K<sub>2</sub>PtI<sub>2</sub>F<sub>2</sub> in Immm, orthorhombic by HSE06 => theoretical min. direct gap 1.54 eV
Zn<sub>3</sub>SiAs<sub>2</sub>Te<sub>2</sub> in P-4m2, tetragonal by HSE06 => theoretical min. direct gap 0.92 eV
SiB<sub>2</sub>O<sub>5</sub> in Cc, monoclinic by HSE06 => theoretical min. direct gap 7.46 eV
Zn<sub>2</sub>SbBF<sub>4</sub> in P2<sub>1</sub>2<sub>1</sub>2<sub>1</sub>, orthorhombic by HSE06 => theoretical min. direct gap 3.43 eV
chalcopyrite InGaP<sub>2</sub> by HSE06 => theoretical min. direct gap 2.04 eV [measured: InGaP2 (alloy, F-43m): band gap 1.9 eV (295 K)]
Cs<sub>2</sub>TlSbCl<sub>6</sub> in R-3, rhombohedral by HSE06 => theoretical min. direct gap 2.40 eV
Ba<sub>2</sub>RhIrN<sub>2</sub> in I4/mmm, tetragonal by HSE06 => theoretical min. direct gap 0.18 eV
Na<sub>2</sub>GeN<sub>2</sub> in I-42d, tetragonal by HSE06 => theoretical min. direct gap 3.10 eV, density ρ 3.89 g/cm³